How well do first-principles methods describe Cr2N (P-31m)?

### Lattice thermal conductivity at 300 K
| source | value | notes |
|---|---|---|
| r2SCAN | 28 W/(m K) | calculated |
| experiment | 22 W/(m K) | thermal conductivity, 294 K, approximate value |
| experiment | 21.71 W/(m K) | thermal conductivity, 298 K |
| experiment | 21.7 W/(m K) | thermal conductivity, 293 K |

### Heat capacity at 300 K
| source | value | notes |
|---|---|---|
| r2SCAN | 60.9 J/(K mol Cr2N) | calculated |
| experiment | 66.03 J/(mol K) | heat capacity, 298.15 K |

### Lattice constant a
| source | value | notes |
|---|---|---|
| PBE+U | 5.148 Å | calculated |
| r2SCAN | 4.856 Å | calculated |
| PBE | 4.774 Å | calculated |
| LAK | 4.952 Å | calculated |
| PBEsol | 4.721 Å | calculated |
| HSE06 | 4.988 Å | calculated |
| r2SCAN+D3 | 4.826 Å | calculated |
| r2SCAN-L | 4.818 Å | calculated |
| r2SCAN0 | 5.015 Å | calculated |
| AM05 | 4.716 Å | calculated |
| vdW-DF3-opt2 | 4.751 Å | calculated |
| LDA | 4.685 Å | calculated |
| rev-vdW-DF2 | 4.755 Å | calculated |
| BLYP | 4.852 Å | calculated |
| experiment | 4.8 Å | N sites partially disordered |

### Thermal expansion at 300 K
| source | value | notes |
|---|---|---|
| r2SCAN | 9.1 10⁻⁶/K | calculated |
| experiment | 9.36 10⁻⁶/K | hexagonal |
| experiment | 9.41 10⁻⁶/K | hexagonal |

### Young's modulus
| source | value | notes |
|---|---|---|
| r2SCAN | 320 GPa | calculated |
| experiment | 313.8 GPa | hexagonal |

### Bulk modulus
| source | value | notes |
|---|---|---|
| r2SCAN | 178 GPa | calculated |
| experiment | 275 GPa | powder, synchrotron X-ray diffraction in a diamond anvil cell |

### Volume
| source | value | notes |
|---|---|---|
| PBE0 | 10.98 Å³/atom | calculated |
| LAK | 10.86 Å³/atom | calculated |
| PBEsol | 9.34 Å³/atom | calculated |
| BEEF-vdW | 10.03 Å³/atom | calculated |
| revTPSS | 9.71 Å³/atom | calculated |
| r2SCAN+D4 | 10.15 Å³/atom | calculated |
| r2SCAN | 10.29 Å³/atom | calculated |
| LDA | 9.12 Å³/atom | calculated |
| optB88-vdW | 9.78 Å³/atom | calculated |
| PET-OMATPES (a learned potential that was trained on r2SCAN), at its own relaxed structure and not DFT's | 9.5 Å³/atom | calculated |
| PBE | 9.78 Å³/atom | calculated |
| vdW-DF3-opt2 | 9.49 Å³/atom | calculated |
| vdW-DF-cx | 9.41 Å³/atom | calculated |
| rVV10 | 9.99 Å³/atom | calculated |
| experiment | 9.97 Å³/atom | diffraction |

### Density
| source | value | notes |
|---|---|---|
| r2SCAN | 6.26 g/cm³ | calculated |
| experiment | 6.51 g/cm³ | hexagonal, theoretical |

### Cohesive energy
| source | value | notes |
|---|---|---|
| RPA, on the r2SCAN structure | 4.38 eV/atom | calculated |
| r2SCAN | 4.35 eV/atom | calculated |
| r2SCAN+rVV10 | 4.58 eV/atom | calculated |
| experiment | 4.78 eV per atom | hexagonal, atomization enthalpy at 298 K, thermochemical cycle |